First-principles data

r2SCAN meta-GGA predicts that Pd2CuSb [Fm-3m] has an elastic tensor component C11 of 147 GPa, an elastic tensor component C12 of 140 GPa and an elastic tensor component C44 of 51.1 GPa.
r2SCAN meta-GGA gives Sr3Nb2As4 [C2/m] a largest atom-resolved magnetic moment of 0.14 Bohr magnetons.
r2SCAN meta-GGA predicts that Ba2Ir2InSn3 [Cm] has an elastic tensor component C46 of -0.1 GPa.
HSE06+D3(BJ) gives a two-dimensional (2D) nanosheet of InGa2TeSe2 [Cm] (1 ML) a CBM effective mass of 0.17 m_0.
r2SCAN meta-GGA predicts that AuRu(SO4)2 [P-1] has a G of 23.2 GPa, a tensile modulus of 57.4 GPa, a Poisson ratio of 0.24, a density ρ of 4.92 g/cc, a hydrostatic bulk modulus of 20.9 GPa and a universal anisotropy of 8.7.
r2SCAN with HSE06 band edges predicts that H_i in lithiowodginite (LiTa3O8) (growth conditions giving the lowest defect formation energy) has a defect formation energy of the +1 charge state for EF at the valence band edge of -2.76 eV and a defect formation energy of the -1 charge state for EF at the valence band edge of 6.73 eV.
HSE06 hybrid DFT predicts that Pd3Ga [Pm-3m] (remark: without LO-TO splitting) has a highest phonon wavenumber at q = 0 (without LO–TO splitting) of 221 1/cm.
r2SCAN meta-GGA predicts that the Si0.5Ge0.5/Si(110) heterostructure with an interfacial Ge or Si atom replaced by Ga (at a coverage of 1.19 × 10¹⁴ atoms cm⁻²) (remark: the alloy is an ordered stand-in) has an energy difference ΔE for Si-site substitution in bulk-like Si, measured from the main interface site of 0.25 eV, an energy change on moving the impurity from the main interface site to a lattice site in the fifth silicon atomic layer of 0.25 eV, a site energy when replacing a host atom in the third silicon atomic layer, with the main interface site taken as zero of 0.22 eV, an energy change on moving the impurity from the main interface site to a substitutional site in the first silicon atomic layer of 0.11 eV, an impurity energy on the Ge sublattice in the first atomic plane of Si0.5Ge0.5, referenced to the principal interfacial site of 0.05 eV and an impurity energy on the Si sublattice in the first atomic plane of Si0.5Ge0.5, referenced to the principal interfacial site of 0.07 eV.
r2SCAN meta-GGA predicts that Hf3TiSn2C2 [P3m1] has a density of states at the Fermi level of 0.40 per eV per atom.
r2SCAN+rVV10 gives Sn3SeS3 [Cmcm] a principal EFG component Vzz at the Se site of -33.5 ×10²¹ V/m² and a Se quadrupolar asymmetry parameter ηQ of 0.11.
rMGGAC predicts that NbPdSi [I4mm] has a calculated bandgap of 0.00 eV.
r2SCAN+rVV10 gives LiPuSn2Se4 [P2/m] a hole eff. mass (6° from [10−1]) of 0.21 m_0, a hole eff. mass (8° from [101]) of 0.95 m_0 and a hole effective mass along [010] of 1.6 m_0.
r2SCAN+U gives MgMnInO4 [P4_122] (T = 300 K) a lattice contribution to the thermal conductivity along a within one grain of size 100 nm of 8.2 W/mK, a phonon thermal conductivity in the b direction inside one 100 nm grain of 8.2 W/mK and a lattice contribution to the thermal conductivity along c within one grain of size 100 nm of 6.0 W/mK.
r2SCAN meta-GGA predicts that Fe4Pt5Al [P4/mmm] has a G of 92.1 GPa, a tensile modulus of 242 GPa, a Poisson ratio of 0.31, a density ρ of 14.5 g/cc, a hydrostatic bulk modulus of 214 GPa and a universal anisotropy of 0.53.
r2SCAN meta-GGA predicts that Ca2AlSbO6 [P2_1/c] (T = 300 K) has a lattice contribution to the thermal conductivity along a within one grain of size 100 nm of 5.2 W/mK, a phonon thermal conductivity in the b direction inside one 100 nm grain of 5.1 W/mK and a lattice contribution to the thermal conductivity along c within one grain of size 100 nm of 5.4 W/mK.
MACE-MPA-0+D3(BJ) (machine-learned potential) predicts that wolframite-type gallium tantalate [P2/c] has a bulk modulus B0 of 193 GPa.
r2SCAN+rVV10 predicts that MgInBr3 [Pnma] has an In quadrupolar coupling magnitude of 53.5 MHz and a highest ν_NQR(In) of 8.78 MHz.
r2SCAN meta-GGA gives the (100) surface of YZrAs [I4/mmm] (4.0 Å film) a mean nearest-neighbour (NN) spacing of 2.842 Å, a slab thickness between the outermost nuclei of 2.722 Å and a separation of the closest pair of atoms of 2.832 Å.
r2SCAN meta-GGA predicts that Heusler YCu2In has a bulk modulus B0 of 94 GPa.
r2SCAN meta-GGA predicts that SrAu6Ge2 [C2/m] has an average Bader charge of Sr of 1.50 e, an average Bader charge of Au of -0.37 e and an average Bader charge of Ge of 0.37 e.
DFT (PBEsol) predicts that AsTe2 [C2/m] has a V/N of 27.5 Å^3/atom.
r2SCAN meta-GGA predicts that Co4Ga3Al [P4/mmm] has a largest spin magnetic moment in an atom-centered sphere of 0.71 Bohr magnetons.
r2SCAN+U gives Sr2MnSbO6 [I4/m] (at 300 K) a lattice thermal conductivity κL in the a direction of 4.7 W/mK, a lattice contribution to the b-axis thermal conductivity of 4.7 W/mK and a κL along c of 4.0 W/mK.
r2SCAN meta-GGA gives germanium disulfide [Pnnm] a V/N of 22.2 Å^3/atom. As measured, GeS2 (I-42d) has a volume of 22.88 Å³/atom (diffraction).
r2SCAN meta-GGA gives NbPt2 on AlGaN2(000-1) a specific interface energy γi of 2.13 J m-2.
PET-OMAD-S (machine-learned potential) predicts that RbScO2 [P63/mmc] (+2% uniaxial strain along [1-100]) has a V/N of 14.5 Å^3/atom. In the lab, unstrained RbScO2 (P63/mmc) shows a volume of 14.63 Å³/atom (diffraction).
r2SCAN+U gives Ac2CuRuO6 [I4/m] a magnetization M of 0.00 μB/atom.
r2SCAN meta-GGA predicts that Ta5Ge [Cmmm] has a ρλ figure of merit along the worst transport axis of 22.0 ×10⁻¹⁶ Ω m².
r2SCAN+rVV10 predicts that amorphous titanium lead oxide (Pb/(Ti+Pb) = 0.21) (remark: a learned potential made the glass) has an average Born effective charge of O of -2.66 e, an average Born effective charge of Pb of 3.43 e and an average Born effective charge of Ti of 5.11 e.
r2SCAN with spin–orbit coupling gives hole carriers in Ba2LaTaO6 [C2/m] a maximum PF/τ at 300 K of 25 ×10¹⁰ W/(m K² s), a maximum PF/τ at 600 K of 38 ×10¹⁰ W/(m K² s) and a maximum PF/τ at 900 K of 44 ×10¹⁰ W/(m K² s).
r2SCAN meta-GGA gives Ba2VS3F2 [Pnma] a first moment of the normalized barium partial phonon density of states of 97 1/cm, a first moment of the normalized vanadium partial phonon density of states of 262 1/cm, a first moment of the normalized sulfur partial phonon density of states of 217 1/cm and a first moment of the normalized fluorine partial phonon density of states of 220 1/cm.
r2SCAN+rVV10 shifted to the HSE06 gap gives CsTiP2S8 [Cc] a refractive index extrapolated to infinite wavelength of 2.28, a clamped-ion dielectric permittivity ε(∞) of 5.19, a refractive index at 589 nm of 2.50, a birefringence in the long-wavelength limit of 0.127, a birefringence at a wavelength of 589 nm of 0.161 and a threshold energy for direct absorption of 1 per micrometer of 2.45 eV.